{"compound": "Sc₂InYN₄", "space_group": "P2/m", "method": "r²SCAN", "lowest Γ-point phonon frequency excluding acoustic modes (imaginary reported as negative) [cm-1]": 117.2, "κl,avg (300 K) [W m-1 K-1]": 9.751, "isotropic average of the lattice thermal conductivity tensor at room temperature in the absence of isotopic disorder [W m-1 K-1]": 9.755}
{"compound": "NaKSe", "space_group": "R3̄m", "method": "GGA-PBEsol", "remark": "doubtful: two programs disagree under PBEsol", "lowest Γ-point phonon frequency excluding acoustic modes (imaginary reported as negative) [cm-1]": -80.17}
{"compound": "Zr6WPt", "space_group": "I4/mmm", "method": "HSE", "lowest Γ-point phonon frequency excluding acoustic modes (imaginary reported as negative) [cm-1]": 103.5}
{"compound": "ScB3N4", "space_group": "Pm", "method": "GGA-PBEsol", "lowest Γ-point phonon frequency excluding acoustic modes (imaginary reported as negative) [cm-1]": -182.1}
{"compound": "BaNa₂Y", "space_group": "P4/mmm", "method": "r²SCAN", "lowest Γ-point phonon frequency excluding acoustic modes (imaginary reported as negative) [cm-1]": 33.57}
{"compound": "SbI₃Br₂Cl₆", "space_group": "P1̄", "system": "at 3 GPa", "method": "HSE06+D3(BJ)", "lowest Γ-point phonon frequency excluding acoustic modes (imaginary reported as negative) [cm-1]": 55.33}
{"compound": "Zr2AlO", "space_group": "P63/mmc", "method": "GGA-PBEsol", "lowest Γ-point phonon frequency excluding acoustic modes (imaginary reported as negative) [cm-1]": 79.74, "phonon resistivity ρph perpendicular to c at room temperature [micro-ohm cm]": 77.95, "c-axis resistivity due to electron-phonon scattering at room temperature [micro-ohm cm]": 112.1, "electron-phonon coupling strength λ": 0.674, "electron mean free path (EMFP) at room temperature [nm]": 2.357}
{"compound": "anticotunnite Li₂O", "measured": "Li2O (Fm-3m): electronic permittivity = 2.68 (infrared reflectivity); Li2O (antifluorite (C1), Fm-3m): refractive index = 1.644 (at 589 nm)", "method": "r²SCAN", "lowest Γ-point phonon frequency excluding acoustic modes (imaginary reported as negative) [cm-1]": 158.8, "relative permittivity εr (electronic contribution, averaged over directions)": 2.867, "long-wavelength refractive index n∞ averaged over polarisation directions": 1.693}
{"compound": "Ta₃NbCo₄Ge₄", "space_group": "P4̄3m", "system": "-0.5% uniaxial strain along [110]", "method": "MACE-MPA-0+D3(BJ) (machine-learned potential)", "lowest Γ-point phonon frequency excluding acoustic modes (imaginary reported as negative) [cm-1]": 102.0}
{"compound": "BaSrW₂O₈", "space_group": "I4̄", "method": "GGA-PBEsol", "lowest Γ-point phonon frequency excluding acoustic modes (imaginary reported as negative) [cm-1]": 62.49, "relative permittivity εr (electronic contribution, averaged over directions)": 3.585, "long-wavelength refractive index n∞ averaged over polarisation directions": 1.893, "optical anisotropy Δn (ne − no)": 0.007}
{"compound": "Zr₃FeRh₂", "space_group": "P4/mmm", "method": "PET-OMat-S (machine-learned potential)", "lowest Γ-point phonon frequency excluding acoustic modes (imaginary reported as negative) [cm-1]": 62.57}
{"compound": "Li₂ZnSnTe₄", "space_group": "I4̄2m", "method": "r²SCAN", "lowest Γ-point phonon frequency excluding acoustic modes (imaginary reported as negative) [cm-1]": 50.28, "κl,avg (300 K) [W m-1 K-1]": 6.946, "κL (⊥ c, 300 K) [W m-1 K-1]": 8.347, "isotropic average of the lattice thermal conductivity tensor at room temperature in the absence of isotopic disorder [W m-1 K-1]": 7.196}
{"compound": "Ba3SrNb2O9", "space_group": "P-3m1", "system": "-1.2% biaxial strain in the (0001) plane", "method": "r²SCAN", "lowest Γ-point phonon frequency excluding acoustic modes (imaginary reported as negative) [cm-1]": -83.50, "relative permittivity εr (electronic contribution, averaged over directions)": 4.217, "long-wavelength refractive index n∞ averaged over polarisation directions": 2.054, "optical anisotropy Δn (ne − no)": -0.083}
{"compound": "Mg₂MnHf₃Ir₆", "space_group": "Immm", "method": "GGA-PBEsol", "lowest Γ-point phonon frequency excluding acoustic modes (imaginary reported as negative) [cm-1]": 72.33}
{"compound": "Ca3W2N6", "space_group": "I4/mmm", "system": "-1.2% biaxial strain in the (001) plane", "method": "r²SCAN", "lowest Γ-point phonon frequency excluding acoustic modes (imaginary reported as negative) [cm-1]": 70.06}
{"compound": "Al₃N₂As", "space_group": "I4̄m2", "method": "r²SCAN", "lowest Γ-point phonon frequency excluding acoustic modes (imaginary reported as negative) [cm-1]": 148.1}
{"compound": "Au₂CrO₂", "space_group": "P3̄m1", "system": "-1% biaxial strain in the (0001) plane", "method": "GGA-PBEsol", "lowest Γ-point phonon frequency excluding acoustic modes (imaginary reported as negative) [cm-1]": 23.28}
{"compound": "B₆P₂AsSb₃", "space_group": "P3m1", "method": "r²SCAN", "lowest Γ-point phonon frequency excluding acoustic modes (imaginary reported as negative) [cm-1]": 68.66, "κl,avg (300 K) [W m-1 K-1]": 113.1, "κL (⊥ c, 300 K) [W m-1 K-1]": 151.9, "isotropic average of the lattice thermal conductivity tensor at room temperature in the absence of isotopic disorder [W m-1 K-1]": 135.6}
{"compound": "SrCu₂Al", "space_group": "R3̄m", "method": "HSE", "lowest Γ-point phonon frequency excluding acoustic modes (imaginary reported as negative) [cm-1]": 73.00}
{"compound": "W3VSi2C6", "space_group": "P3m1", "method": "MACE-MPA-0 (machine-learned potential)", "lowest Γ-point phonon frequency excluding acoustic modes (imaginary reported as negative) [cm-1]": -32.47}
{"compound": "Sr₂PtAl", "space_group": "R3m", "system": "-1% uniaxial strain along [11-20]", "method": "r²SCAN", "lowest Γ-point phonon frequency excluding acoustic modes (imaginary reported as negative) [cm-1]": 66.42}
{"compound": "Zr2Se", "space_group": "P63/mmc", "system": "+1.5% biaxial strain in the (11-20) plane, other dimensions held", "method": "PET-MAD-S 1.6 (machine-learned potential)", "lowest Γ-point phonon frequency excluding acoustic modes (imaginary reported as negative) [cm-1]": 67.33}
{"compound": "La₂CuO₄", "space_group": "Cmce", "method": "r²SCAN", "lowest Γ-point phonon frequency excluding acoustic modes (imaginary reported as negative) [cm-1]": 71.06}
{"compound": "LaPdSi", "space_group": "P6₃/mmc", "method": "PET-MAD-S 1.6 (machine-learned potential)", "lowest Γ-point phonon frequency excluding acoustic modes (imaginary reported as negative) [cm-1]": 68.76}
{"compound": "BaPb2F6", "space_group": "Immm", "method": "SevenNet-0 (machine-learned potential)", "lowest Γ-point phonon frequency excluding acoustic modes (imaginary reported as negative) [cm-1]": 38.24}
{"compound": "TlSe-type InGaTe2", "space_group": "I4/mcm", "system": "at 4 GPa", "method": "r²SCAN", "lowest Γ-point phonon frequency excluding acoustic modes (imaginary reported as negative) [cm-1]": -51.36}
{"compound": "ilmenite-type ZnSnO3", "space_group": "R-3", "system": "+3.6% uniaxial strain along [0001]", "method": "r²SCAN", "lowest Γ-point phonon frequency excluding acoustic modes (imaginary reported as negative) [cm-1]": 107.7}
{"compound": "AlB₂As₃", "space_group": "I4̄m2", "system": "at 10 GPa", "method": "r²SCAN", "lowest Γ-point phonon frequency excluding acoustic modes (imaginary reported as negative) [cm-1]": 102.2}
{"compound": "IrIn₆", "space_group": "P4/mmm", "system": "+3% biaxial strain in the (110) plane, other dimensions held", "method": "GGA-PBEsol", "lowest Γ-point phonon frequency excluding acoustic modes (imaginary reported as negative) [cm-1]": 18.14}
{"compound": "Ba2SrPbPt2O6", "space_group": "Cm", "system": "-1.6% biaxial strain in the (010) plane", "method": "r²SCAN", "lowest Γ-point phonon frequency excluding acoustic modes (imaginary reported as negative) [cm-1]": 30.50}
{"compound": "CsHF₂", "space_group": "R3̄m", "method": "r²SCAN", "lowest Γ-point phonon frequency excluding acoustic modes (imaginary reported as negative) [cm-1]": 85.23, "relative permittivity εr (electronic contribution, averaged over directions)": 1.789, "long-wavelength refractive index n∞ averaged over polarisation directions": 1.338, "optical anisotropy Δn (ne − no)": 0.020}
{"compound": "rhombohedral BiFeO3", "space_group": "R3c", "system": "+2% biaxial strain in the (10-10) plane, other dimensions held", "method": "HSE", "lowest Γ-point phonon frequency excluding acoustic modes (imaginary reported as negative) [cm-1]": 59.40}